DFT results

| crystal | symmetry | case | lab value | theory | net spin moment [μ_B/atom] |
|---|---|---|---|---|---|
| MnIr3Al2 | P-3m1 | parallel spins | - | GGA-PBEsol | 0.67 |
| Hf2MnCo3 | R-3m | -1.5% biaxial strain in the (0001) plane | - | WC | 0.36 |
| LaCuGaGe | Cmcm | - | - | r2SCAN meta-GGA | 0.00 |
| Sc2Ga3N5 | Pm | - | - | r2SCAN meta-GGA | 0.00 |
| In3PTe3 | Pmn21 | - | - | r2SCAN+rVV10 | 0.00 |
| nickel cyanamide (NiCN2) | R-3m | - | - | LMBJ | 0.00 |
| Li2Cu2CrTe4 | C2/m | - | - | HSE06 hybrid DFT | 0.31 |
| La5Ag2In | I4/mcm | - | - | r2SCAN meta-GGA | 0.12 |
| SrCuZrS3 | Cmcm | - | - | r2SCAN meta-GGA | 0.08 |
| spinel cadmium thiochromite | - | - | saturation moment per atom = 0.8571 μB | SCAN | 0.86 |
| Zr8Si9Te8 | P-4m2 | - | - | r2SCAN+rVV10 | 0.00 |
| Mn4Fe4F25 | P1 | - | - | r2SCAN+U | 0.52 |